Simulation summary

Calculations on V3Al [P63/mmc] with GGA-PBEsol yield a volume of 13.7 Å³/atom.
With r2SCAN+rVV10, we obtain for Sr$_2$SnGeSe$_4$ [P2/m, no. 10] a volume of 27.8 Å³/atom.
With r²SCAN, we obtain for BaY(BO$_3$)$_2$ [C2/c, no. 15] a volume of 13.4 Å³/atom.
With HSE, we obtain for CsCdP [P4/nmm] a volume of 30.4 Å³/atom.
In experiments on CuInS2 (I-42d), the volume is 21.22 Å³/atom (diffraction). Calculations on chalcopyrite copper indium sulfide with PBE0 yield a volume of 21.5 Å³/atom.
Calculations on Pd$_4$PbSb$_3$ [P-6m2, no. 187] with r²SCAN yield a volume of 20.9 Å³/atom.
Calculations on Sn3Si5 [R3m] (at 2 GPa) with HSE yield a volume of 24.6 Å³/atom.
With r²SCAN, we obtain for NiPdAs [P-62m, no. 189] a volume of 13.8 Å³/atom.
With r2SCAN+U+rVV10, we obtain for Rb3CuBr5 [I422] a volume of 33.8 Å³/atom.
With rev-vdW-DF2, we obtain for HfPtSe$_2$Te$_2$ [C2/m, no. 12] a volume of 25.5 Å³/atom.
With r²SCAN, we obtain for Eu$_2$Mn$_5$Al$_{12}$ [R-3m, no. 166] a volume of 16.9 Å³/atom.
With GAM, we obtain for Ag6ZnO8 [Fm-3m] a volume of 16.9 Å³/atom.
Measurements on ScCo2Sn (Fm-3m) find a volume of 14.81 Å³/atom (diffraction). With GGA-PBEsol, we obtain for ScCo2Sn [Fm-3m] a volume of 14.3 Å³/atom.
Calculations on Zr$_3$Ta$_3$Al$_2$ [R32, no. 155] with GGA-PBEsol yield a volume of 18.7 Å³/atom.
With r²SCAN, we obtain for BaCaGa [I4mm, no. 107] a volume of 36.3 Å³/atom.
Calculations on Ti3NbGa2 [P4/mmm] with r²SCAN yield a volume of 16.3 Å³/atom.
With r²SCAN, we obtain for ScCr2N2 [R-3m] (no spin) a volume of 10.1 Å³/atom.
With r2SCAN+rVV10, we obtain for Nb$_4$WSe$_{10}$ [R3m, no. 160] a volume of 21.8 Å³/atom.
Calculations on Pd$_2$Pt$_2$Cu [Cmcm, no. 63] with SevenNet-0 (machine-learned potential) yield a volume of 14.8 Å³/atom.
As measured, C9H3Cl2NO2S (C2/c) at ambient pressure has a volume of 13.11 Å³/atom (120 K, diffraction). Calculations on C$_9$H$_3$Cl$_2$NO$_2$S [C2/c, no. 15] (P = 4.5 GPa) with HSE06+D3 yield a volume of 10.9 Å³/atom.
With r²SCAN, we obtain for MnFeHfN$_3$ [R3m, no. 160] a volume of 11.7 Å³/atom.
With r²SCAN, we obtain for Si3B22C4 [Cm] a volume of 8.0 Å³/atom.
Calculations on LuZrGe$_4$ [Amm2, no. 38] with r²SCAN yield a volume of 19.1 Å³/atom.
With r²SCAN, we obtain for NaAcSbH [P-6m2] (-1% uniaxial strain along [0001]) a volume of 23.6 Å³/atom.